Computed values

| Crystal | Symmetry | Case | Theory | Remark | net magnetic moment μ [Bohr magnetons per atom] | expt. |
|---|---|---|---|---|---|---|
| Co2PtCu8 | C2/m, No. 12 | - | DFT-LDA | - | 0.28 | - |
| Ti2Fe2Co2GaAl | P-4m2 | - | DFT (r2SCAN) | - | 0.00 | - |
| AuInTe2 | I-42m, No. 121 | - | DFT (r2SCAN) | - | 0.00 | - |
| Ti6Ga2C | Fm-3m | - | DFT (r2SCAN) | - | 0.32 | - |
| NiPdCu | I4mm, No. 107 | - | DFT (r2SCAN) | - | 0.31 | - |
| VNi5Pd2 | Pbam | - | DFT (r2SCAN) | - | 0.22 | - |
| Tl2MoCl2F4 | C2/m, No. 12 | - | r²SCAN+U | - | 0.00 | - |
| CuNi3O6 | P-1, No. 2 | - | DFT (r2SCAN) | the magnetic order is undecided | 0.10 | - |
| Sc6Sn2Sb | P-62m, No. 189 | - | DFT (r2SCAN) | - | 0.63 | - |
| Ti2Te2S | P2_1/m, No. 11 | - | DFT (r2SCAN) | - | 0.05 | - |
| C14H24Cl12MnN8Nb6 | Fm-3m | - | r²SCAN+rVV10 | - | 0.08 | - |
| Co2Zn | I4/mmm | - | DFT (r2SCAN) | - | 1.19 | - |
| CaAlO(BO3) | Ccc2, No. 37 | - | DFT (r2SCAN) | - | 0.00 | - |
| Mo19O48 | P1, No. 1 | - | r²SCAN+U | the magnetic order is undecided | 0.03 | - |
| Ti2Co5SiB2 | P4/mbm, No. 127 | - | DFT (r2SCAN) | - | 0.30 | - |
| BaLaMnS4 | Cmcm | - | DFT (r2SCAN) | - | 0.57 | - |
| CrOF | Cmcm, No. 63 | - | r²SCAN+U+rVV10 | - | 1.00 | - |
| CrNi5Cu2 | I4/mmm, No. 139 | - | PBEsol+SOC | - | 0.17 | - |
| MnAl2Si | P63/mmc | - | DFT (r2SCAN) | - | 0.00 | - |
| BaLa5Ir3 | Pbca, No. 61 | - | DFT (r2SCAN) | - | 0.00 | - |
| RbFeS2 | C2/c, No. 15 | - | DFT (PBEsol) | - | 0.25 | - |
| UPS | P4/nmm | - | DFT (r2SCAN) | - | 0.85 | saturation moment per atom = 0.3433 μB (single crystal, 20 K, vibrating-sample magnetometry) |
| CaMn2NAs | Cmcm, No. 63 | - | DFT (PBEsol) | - | 0.00 | - |
| KCrO2 | P63/mmc | (11-20) surface, 4.6 Å film | DFT (r2SCAN) | not the ground state | 0.75 | - |